DFT results

InCuS [Pnma]; DFT (r2SCAN) (remark: doubtful: it includes the strain energy of another functional's geometry); formation energy per atom -0.3 eV atom⁻¹
amorphous Zr76Y24 oxide; r2SCAN+rVV10 (remark: a learned potential made the glass); harmonic lattice specific heat C_V at 100 K 0.178 J/g·K; harmonic lattice specific heat C_V at 150 K 0.281 J/g·K; harmonic lattice specific heat C_V at 200 K 0.360 J/g·K; harmonic lattice specific heat C_V at 250 K 0.417 J/g·K; harmonic lattice specific heat C_V at room temperature 0.457 J/g·K; harmonic lattice specific heat C_V at 400 K 0.508 J/g·K
Al2SbAs [I-42d], C on As's site; r2SCAN+rVV10 with HSE06 band edges; acceptor level (0/−1) above E_v 0.04 eV; acceptor level (0/−1) below E_c 1.79 eV
C4H10CdCl4F6N2 [C2/c]; hybrid DFT (HSE06); calculated E_g (direct) 5.17 eV; calculated E_g^SOC 5.17 eV
Hg2MgTe6Zn3 [P3m1], -3.6% uniaxial strain parallel to [0001]; DD-RSH-CAM; calculated band gap 1.5 eV
AgAl3Tb [I-4m2]; r2SCAN+rVV10; theoretical density 5.96 g/cc; energy relative to the most stable decomposition products 29 meV per atom; total density of states (TDOS) at E_F 0.21 per eV per atom
CdGe2I6 [R-3]; r2SCAN+rVV10, without spin-orbit coupling, at 300 K; electron effective mass for density of states calculations 2.45 m0; density of states effective mass of holes m_dh 6.37 m0
In2La3Rh4 [C2/m]; DFT (r2SCAN); mean Bader basin volume V_Bader of La 22.5 Å³; mean Bader basin volume V_Bader of Rh 23.5 Å³; mean Bader basin volume V_Bader of In 21.7 Å³
AlBN2 [P3m1], under 10 GPa pressure; PET-OMat-S (machine-learned potential); atomic volume 8 A^3/atom
O4Y2 [P-3m1]; hybrid DFT (HSE06); atomic volume 14 A^3/atom [measured: O4Y2 (P21/c): volume 17.16 Å³/atom (diffraction)]
AgCu8 [Immm]; DFT (r2SCAN); mean atoms-in-molecules (AIM) charge on Cu 0.01 e; mean atoms-in-molecules (AIM) charge on Ag -0.12 e
CuI2Rb3 [Immm], (001)-plane biaxial strain: +1.5%, cell clamped out of plane; DFT (r2SCAN); lowest zone-centre optic mode frequency (negative when imaginary) 36.40 cm^-1
Au3Ga4InSr2 [P-4m2]; DFT (r2SCAN); K_0 72 GPa
FGaS, neutral vacancy on the S sublattice in a sheet, supercell of 48 atoms; r2SCAN+D3(BJ) (remark: doubtful); ionization energy 6.8 eV
AuIrZn2 [I4/mmm]; DFT (r2SCAN); atomic volume 14 A^3/atom
Bi [C2/m]; r2SCAN+rVV10; K_0 40 GPa [measured: Bi (R-3m): bulk modulus 31.5 GPa (298 K, isothermal)]
IrMnSnTi [F-43m]; MVS; calculated band gap 0.3 eV
ordered TaWS1.5Se2.5 [P3m1], neutral S-on-W antisite (site 2 of 2), supercell of 36 atoms; DFT (r2SCAN); near-Fermi-level density of states (DOS, window half-width ≈ 0.4 eV) 0.387 states/eV per atom
TiPdP [P-62m]; DFT-PBEsol; atomic volume 14 A^3/atom
Al3Pd3PtSi [R3]; DFT (r2SCAN); palladium 4d density of states at the Fermi energy per eV per palladium atom 0.14; platinum 5d density of states at the Fermi energy per eV per platinum atom 0.17; aluminum 3p density of states at the Fermi energy per eV per aluminum atom 0.20; silicon 3p density of states at the Fermi energy per eV per silicon atom 0.22
LaRhSe [P3m1]; DFT (r2SCAN) (remark: metallic, and in good metals electrons carry most of the heat); Pugh's ratio B/G 3.41; v_l 4.28 km s⁻¹; transverse acoustic velocity 1.96 km s⁻¹; average elastic wave velocity v_m 2.21 km s⁻¹; Debye temp. 237 K; minimum lattice thermal conductivity κ_min 0.59 W/m-K
amorphous indium-gallium-oxygen (20 at.% In, 20 at.% Ga and 60 at.% O); r2SCAN+rVV10 (remark: a learned potential made the glass); Cahill minimum lattice thermal conductivity at room temperature 0.93 W/m-K; Cahill–Pohl κ_min in the high-temperature limit 1.0 W/m-K; longitudinal elastic wave speed 5.00 km s⁻¹; transverse sound velocity v_t 2.59 km s⁻¹
BaCuO7P2 [P-1], at 600 kelvin; DFT (r2SCAN); cubic force at classical thermal amplitudes (% of harmonic) 19; four-phonon scattering as a percentage of all scattering of heat-carrying phonons 27; percent of lattice heat conduction due to interband phonon tunneling 33
MgSe [R3m]; r2SCAN+rVV10; Pugh's ratio B/G 3.00; v_l 4.72 km s⁻¹; transverse acoustic velocity 2.27 km s⁻¹; average elastic wave velocity v_m 2.55 km s⁻¹; Debye temp. 256 K; minimum lattice thermal conductivity κ_min 0.59 W/m-K
SrCaIr4In4 [Cmmm]; DFT-PBEsol; near-Fermi-level density of states (DOS, window half-width ≈ 0.4 eV) 0.501 states/eV per atom; mixing enthalpy with respect to I4/mmm SrIr2In2 and I4/mmm CaIr2In2 0.869 meV per atom
CaRh2Sn2 [P4/nmm], (100) face, CaRh2Sn2-terminated, with CaRh2Sn2 beneath; DFT (r2SCAN); specific surface energy 1.1 J/m2
Mg (0001)/La2O2Se (0001), lattice match 3; r2SCAN+rVV10 (remark: this method failed a lab check: work of separation); work of separation W_sep 0.657 J/m2
Co8Fe [I4/mmm], +1.6% uniaxial strain parallel to [100]; PET-OMat-S (machine-learned potential); E(ε) − E(0) 1.851 meV per atom; uniaxial stress σ (positive in tension) 3.267 GPa
CaCoFe7O24Sr7 [R3m]; hybrid DFT (HSE06); calculated energy gap for one spin direction 1.81 eV
AlBaFO4Sr2 [I4/mcm]; DFT (r2SCAN); phonon free energy F_ph(50 K) 55 meV per atom; phonon free energy F_ph(100 K) 52 meV per atom; phonon free energy F_ph(200 K) 40 meV per atom; phonon free energy F_ph(298 K) 19 meV per atom; phonon free energy F_ph(600 K) -83 meV per atom; phonon free energy F_ph(1000 K) -275 meV per atom
GaO3V [Cmcm], at 300 kelvin; r2SCAN+U; phonon frequency at which cumulative κ_lat reaches 50% of the total 109 cm^-1; phonon frequency at which cumulative κ_lat reaches 90% of the total 261 cm^-1
AlRh8 [I4/mmm], (110) face, t_film = 5.7 Å; hybrid DFT (HSE06) (remark: doubtful: it includes the strain energy of another functional's geometry); specific surface energy 2.2 J/m2